compound; symmetry; system; theory; remark; result; measured
La2Cu3Sn; Fmmm; -; DFT (r2SCAN); -; "field gradient Vzz (Sn) -2.65 ×10²¹ V/m²; field gradient's asymmetry (Sn) 0.22"; -
Au1 Bi2 Gd1 O6; P2/m, no. 10; -; hybrid DFT (HSE06); -; "theoretical least direct gap 2.50 eV; theoretical band gap with spin-orbit coupling 2.16 eV"; -
Ag3 In1 O8 P2; C2/m, no. 12; conduction electrons; HSE06+SOC; -; "highest power factor over relaxation time (300 K) 2.7 ×10¹⁰ W/(m K² s); highest power factor over relaxation time (600 K) 7.7 ×10¹⁰ W/(m K² s); highest power factor over relaxation time (900 K) 14 ×10¹⁰ W/(m K² s)"; -
B3 ZnO; -; -; r²SCAN+D3(BJ); -; volume 11.7 Å³/atom; ZnO (P63mc): volume 11.90 Å³/atom (293 K, diffraction)
Ag3 Se2; C2/m, no. 12; -; DFT (r2SCAN); -; "reflectance (450 nm) 34 %; reflectance (550 nm) 33 %; reflectance (633 nm) 30 %; reflectance (650 nm) 29 %"; -
C1 Si3 Sm5; P63/mcm, no. 193; -; DFT (r2SCAN); -; resistivity times mean free path along worst axis 74.9 ×10⁻¹⁶ Ω m²; -
L12 YPd3; Pm-3m, no. 221; -; DFT (r2SCAN); -; "density of states within about 0.2 eV of the Fermi level 0.424 states/eV per atom; mean Fermi velocity 5.036 10⁵ m/s"; -
C14H24F4N4Ti; P-1, no. 2; -; r²SCAN+rVV10; -; "elastic constant (C11) 33.0 GPa; elastic constant (C12) 13.5 GPa; elastic constant (C13) 9.9 GPa; elastic constant (C22) 27.9 GPa; elastic constant (C23) 7.6 GPa; elastic constant (C33) 21.7 GPa"; -
Ge2 Lu1 O7 Sc1; C2, no. 5; -; DFT (r2SCAN); doubtful; hole mass (harmonic mean over directions) 2.403 m_e; -
O6 Se2 Te1; R3, no. 146; -; r²SCAN shifted to the HSE06 gap+SOC; -; "refractive index at long wavelengths 2.24; electronic permittivity 5.04; refractive index at 589 nm 2.51; birefringence at long wavelengths 0.221; birefringence at 589 nm 0.444; onset of direct absorption at 1 per μm 2.02 eV"; -
ordered Mg0.5Zn0.5Te; P-4m2, no. 115; temperature: 300, mass of: Zn, mass: 112.4; Boltzmann equation in r²SCAN+rVV10, with Zn's mass set to 112.4; -; "share of the lattice thermal conductivity that is tunnelling between modes at 300 K by the Boltzmann equation in r2SCAN, with one element's mass changed 1.00 %; share of the heat-carrying phonons' scattering that is by four-phonon collisions at 300 K by the Boltzmann equation in r2SCAN, with one element's mass changed 20.0 %; free path beyond which half of the heat is carried at 300 K by the Boltzmann equation in r2SCAN, with one element's mass changed 93.1 nm; lattice thermal conductivity along a at 300 K by the Boltzmann equation in r2SCAN, with one element's mass changed 8.64 W/(m K); lattice thermal conductivity along b at 300 K by the Boltzmann equation in r2SCAN, with one element's mass changed 8.64 W/(m K); lattice thermal conductivity along c at 300 K by the Boltzmann equation in r2SCAN, with one element's mass changed 7.00 W/(m K)"; -
BeGeN2; I-42d; -; DFT (r2SCAN); -; "bulk over shear modulus 1.35; longitudinal sound speed 9.17 km/s; transverse sound speed 5.60 km/s; mean sound speed 6.18 km/s; Debye temperature 879 K; minimum lattice thermal conductivity 2.6 W/(m K)"; -
Co4 Ge6 Mn1; I-42m, no. 121; gallium substituting for germanium (Ga_Ge) (4-fold site), 1/18 substitution; DFT-LDA; -; "density of states within about 0.4 eV of the Fermi level 0.420 states/eV per atom; spin polarisation near the Fermi level -15.69 %; net spin moment of the cell 13.93 μB; largest spin moment on one atom 4.094 μB"; -
I1 K1 Pb1 Se1; R3m, no. 160; -; DFT (PBEsol); -; long-wavelength refractive index (mean over directions) 2.462; -
SrYScTe4; P2/m; electrons; r²SCAN+SOC; The undoped crystal's own electrons and holes change the coefficient by 10 μV/K or more up to 10¹⁸ per cm³ at 600 K and up to 10¹⁹ at 900 K, and the second set's often at heavier doping and lower temperature too. Those values hang on the gap, and on giving electrons and holes the same relaxation time. r2SCAN usually makes a gap too narrow. HSE06 gives these bands a gap of 0.73 eV; highest power factor over relaxation time (with a coefficient of at least 100 microvolt per K, 300 K) 6.6 ×10¹⁰ W/(m K² s); -
Mg2Ge3O8; C2/m; -; r²SCAN, without spin-orbit coupling, over all directions; -; electron effective mass 0.35 m_e; -
(010) B2 Be2 Ca1 F1 Na1 O6 surface; Cc, no. 9; outermost layer Be2O (out of Be2B2O2), subsurface F, O, O, B2O (out of Be2B2O2) and O, from the bulk band edges; hybrid DFT (HSE06); -; surface ionization energy 7.94 eV; -
Ir4 Ni4 Rh3; Immm, no. 71; -; DFT (r2SCAN); -; "plasma frequency 4.26 eV; rms Fermi velocity 2.88 ×10⁵ m/s; resistivity times mean free path 8.86 ×10⁻¹⁶ Ω m²; lowest plasma frequency 2.67 eV; highest plasma frequency 5.43 eV; resistivity times mean free path along best axis 5.93 ×10⁻¹⁶ Ω m²"; -
orthorhombic Pd7Se4(010)/cubic MgTe2(100) interface; -; -; r²SCAN+rVV10; -; shortest distance across 2.53 Å; -
Ge3 Ru1 V12; Pmmm, no. 47; -; DFT (r2SCAN); -; "mean Bader charge (V) 0.51 e; mean Bader charge (Ru) -1.97 e; mean Bader charge (Ge) -1.40 e"; -
Fr2 I6 In1 Y1; Fm-3m, no. 225; -; hybrid DFT (HSE06); -; "theoretical least direct gap 2.96 eV; theoretical band gap with spin-orbit coupling 2.88 eV; theoretical least direct gap with spin-orbit coupling 2.88 eV"; -
(110) Al1 Ru3 Ta4 surface; P4/mmm, no. 123; t_film = 6.3 Å; hybrid DFT (HSE06); doubtful: it includes the strain energy of another functional's geometry; surface energy 2.23 J/m2; -
ordered In0.875Ga0.125P; F-43m, no. 216; -; r²SCAN+rVV10; -; specific heat at 300 K 0.321 J/(g K); -
Hf2 Mg1 Zr1; P4mm, no. 99; -; sX-LDA; -; theoretical band gap 0.00 eV; -
(001) Cu3 Ni9 V3 Zn1 surface; P21/m, no. 11; without spin polarization; DFT (r2SCAN); -; work function 4.86 eV; -
ZrPbO4; Cmmm; -; SevenNet-l3i5 (machine-learned potential); -; bulk modulus 153 GPa; -
B5 Eu1 O10 Zn1; P21/c, no. 14; -; DFT (r2SCAN); -; "electron mass (along b) 13 m_e; electron mass (along c) 36 m_e"; -
ordered Sr0.5Ca0.5Te2; P4/nbm, no. 125; neutral missing calcium atom (v_Ca), 24-atom cell, chemical potentials of the pure elements; DFT (r2SCAN); -; formation energy 4.41 eV; -
Ag2 O3; Fdd2, no. 43; cobalt substituting for silver (Co_Ag), assuming phase equilibrium with the bulk decomposition products; r²SCAN with HSE06 band edges; further charges may be stable; formation energy with Fermi level in mid gap 0.91 eV; -
ordered GaP0.8Sb0.2; Imm2, no. 44; under biaxial strain of +1% in the (100) plane, other dimensions fixed; mBEEF; -; mean in-plane stress, positive in tension 1.541 GPa; -
(001) Nb2 Pt3 surface; Immm, no. 71; t_film = 21.2 Å; hybrid DFT (HSE06); doubtful: it includes the strain energy of another functional's geometry; surface energy 2.77 J/m2; -
beta1-Ni3Si; -; -; DFT (r2SCAN); -; bulk modulus 241 GPa; -